When Pb14GdAgS16 (space group R-3m) is calculated with HSE, the calculated E_gap is 0.85 eV.
We ran HSE on ZnAl2SnN4 (space group I-4) and found that its calculated E_gap is 3.03 eV.
We ran HSE on SrY2F8 (space group P4/mmm) and found that its calculated E_gap is 8.98 eV.
When Cs2PbCl2At2 (space group I4/mmm) is calculated with HSE, the calculated E_gap is 3.06 eV.
We ran r2SCAN0 on ordered GaAs0.5Sb0.5 (space group P3m1) and found that its calculated E_gap is 0.94 eV. In experiments on GaAs0.5Sb0.5 (alloy, F-43m), the band gap is 0.81 eV.
When HfFeRhIn (space group F-43m) is calculated with r2SCAN-L, the calculated E_gap is 0.00 eV.
We ran HSE on RbTl2NbBr8 (space group P2/m) and found that its calculated E_gap is 1.12 eV.
When NiRh4Zn5 (space group P4/mmm) is calculated with r²SCAN, the calculated E_gap is 0.00 eV.
When Ba7Sb4O (space group C2/m) is calculated with r²SCAN, the calculated E_gap is 1.29 eV.
We ran r2SCAN+U on CaCu3O4 (space group Pm-3n) and found that its calculated E_gap is 0.84 eV.
We ran vdW-DF2 on AgCuIn4 (space group P4/mmm) and found that its calculated E_gap is 0.00 eV.
When Sc4MnRu5 (space group P4/mmm) is calculated with r²SCAN, the calculated E_gap is 0.00 eV.
We ran GW (G0W0@r2SCAN) on rubidium tetrachloroaurate (space group C2/c) and found that its calculated E_gap is 4.31 eV. In the lab, it shows an optical gap of 2.37 eV (layered ABX4 type, monoclinic, powder absorption spectroscopy).
We ran HSE06+D3(BJ) on C8H8O2Te2 (space group P-1) (at 3 GPa) and found that its calculated E_gap is 0.00 eV.
We ran HSE on lanthanum pentaborate (space group P21/c) and found that its calculated E_gap is 7.46 eV.
When AlSi3C3N (space group P3m1) is calculated with HSE, the calculated E_gap is 3.15 eV.